Simulation summary

* SrTe2 (I4/mcm): r²SCAN+rVV10 (remark: without LO-TO splitting) highest zone-center phonon 183 cm⁻¹
* TaTi2N3 (R32): DFT-PBEsol (remark: without LO-TO splitting) highest zone-center phonon 586 cm⁻¹
* CsLaSe2O8 (P-3m1): DFT-r2SCAN (remark: without LO-TO splitting) highest zone-center phonon 971 cm⁻¹
* C4H6O2S2 (P-1): rVV10 (remark: without LO-TO splitting) highest zone-center phonon 3066 cm⁻¹
* BaAg2SiS3Se (P1): PET-OMat-S+D3(BJ) (machine-learned potential) (remark: without LO-TO splitting) highest zone-center phonon 509 cm⁻¹
* In2O3 (P63/mmc), at 4 GPa: DFT-HSE06 (remark: without LO-TO splitting) highest zone-center phonon 640 cm⁻¹; vs expt.: In2O3 (cubic bixbyite, Ia-3) at ambient pressure: highest zone-centre phonon 628 cm⁻¹ (powder, 300 K, Raman scattering)
* Mg2TiGa (P4/mmm): DFT-HSE06 (remark: without LO-TO splitting) highest zone-center phonon 337 cm⁻¹
* LiMnAu2 (Fm-3m): DFT-PBEsol (remark: without LO-TO splitting) highest zone-center phonon 376 cm⁻¹
* Sr2CaMgSe4 (P2/m): r²SCAN+rVV10 (remark: without LO-TO splitting) highest zone-center phonon 240 cm⁻¹
* Sc3Co6In2Ga (C2/m): DFT-PBEsol (remark: without LO-TO splitting) highest zone-center phonon 283 cm⁻¹
* Y2Pd3ZnSi4 (P-4m2): DFT-HSE06 (remark: without LO-TO splitting) highest zone-center phonon 372 cm⁻¹
* rutile ZnF2: SCAN (remark: without LO-TO splitting) highest zone-center phonon 516 cm⁻¹; vs expt.: highest zone-centre phonon 522 cm⁻¹ (polarized Raman scattering at room temperature)
* MgNi (P4/mmm): DFT-PBEsol (remark: without LO-TO splitting) highest zone-center phonon 288 cm⁻¹
* ScGe2InSe5 (P3m1): r²SCAN+rVV10 (remark: without LO-TO splitting) highest zone-center phonon 286 cm⁻¹
* In3GaBP5 (R3m): PET-OMat-S (machine-learned potential) (remark: without LO-TO splitting) highest zone-center phonon 692 cm⁻¹
* NiAgCuAl (Pmmm): EAM (force field) (remark: doubtful: it relaxed to a cell whose proportions differ from the given one's by over 8%; without LO-TO splitting) highest zone-center phonon 281 cm⁻¹
* LaAuSO2 (P21), -2.4% equibiaxial strain in (001): DFT-r2SCAN (remark: without LO-TO splitting) highest zone-center phonon 581 cm⁻¹
* BaZnCd3 (I4mm): DFT-PBEsol (remark: without LO-TO splitting) highest zone-center phonon 142 cm⁻¹
* K6O2S (P-31m): PBEsol0 (remark: without LO-TO splitting) highest zone-center phonon 309 cm⁻¹
* CdNi5 (Cmmm): SevenNet-0 (machine-learned potential) (remark: without LO-TO splitting) highest zone-center phonon 262 cm⁻¹